| compound | space group | system | measured | theory | average volume per atom [Å^3/atom] |
|---|---|---|---|---|---|
| MnRhGe₄ | No. 140 | - | - | r²SCAN | 16.3 |
| KSbF₆ | No. 225 | - | - | LDA | 22.0 |
| CsLu(BH4)4 | I41/a | - | - | r²SCAN | 11.9 |
| NiSiO₃ | No. 15 | - | - | PBEsol | 10.6 |
| TiWO4 | Cmmm | - | - | r2SCAN+U | 11.0 |
| Zr₃MoN₅ | No. 63 | - | - | r²SCAN | 11.8 |
| Ti₃Ag | No. 194 | - | Ti3Ag (P4/mmm): volume = 17.31 Å³/atom (diffraction) | EAM (force field) | 18.0 |
| Ni2SiO4 | Fd-3m | - | volume = 9.30 Å³/atom (296 K, diffraction) | r2SCAN+U | 9.3 |
| HfTiNbGa | No. 99 | - | - | r2SCAN+SOC | 17.9 |
| Cs₃Ce₃SnSe₈ | No. 166 | - | - | r2SCAN+rVV10 | 35.6 |
| ThPtP | P-6m2 | - | - | r²SCAN | 20.4 |
| TiO₂ | No. 194 | pressurized to 2 GPa | TiO2 (P42/mnm) at ambient pressure: volume = 10.38 Å³/atom (diffraction) | PBEsol | 23.7 |
| Cs2SnP2Se6 | P21/c | - | volume = 32.97 Å³/atom (293 K, diffraction) | HSE06 | 35.7 |
| BaSrCdAs₂ | No. 36 | - | - | HSEsol | 29.5 |
| zinc-blende MnN | - | - | - | r2SCAN+rVV10 | 9.4 |
| SnHgS2 | P-3m1 | - | - | PET-MAD-S 1.6 (machine-learned potential) | 27.0 |